Simulation summary

r²SCAN+D4 gives tetragonal copper oxide CuO (space group P4_2/mmc, No. 131) a V/N of 10.6 Å³ per atom. Measurements on CuO (C2/c) find a volume of 9.85 Å³/atom (diffraction). r2SCAN predicts that rhombohedral BaTiO3 has a V/N of 13.0 Å³ per atom. In experiments on it, the volume is 12.83 Å³/atom (diffraction). PBEsol gives monoclinic K2CdBrCl3 (space group Cm, No. 8) a V/N of 28.5 Å³ per atom. r2SCAN gives Gd3NbO7 (space group Pc) a V/N of 14.1 Å³ per atom.